compound; symmetry; functional; V/N [A^3/atom]; experiment
InAlGa₂O₆; #8; rMS-RPBEl; 11.4; -
ZnAl₂ZrN₄; #6; MACE-MPA-0+D3(BJ) (machine-learned potential); 12.0; -
SrMnF₄; #140; r2SCAN+U; 14.5; -
wurtzite zinc oxide; -; r2SCAN; 11.8; volume = 11.90 Å³/atom (293 K, diffraction)
LiCuSc2Se4; I-42m; PBEsol; 24.5; -
Sr₂Ir₃PdSb₄; #115; r2SCAN; 22.5; -
Hf₂Ta₂Al₃; #191; r2SCAN; 17.6; -
CaSnV₂O₈; #12; r2SCAN; 14.1; -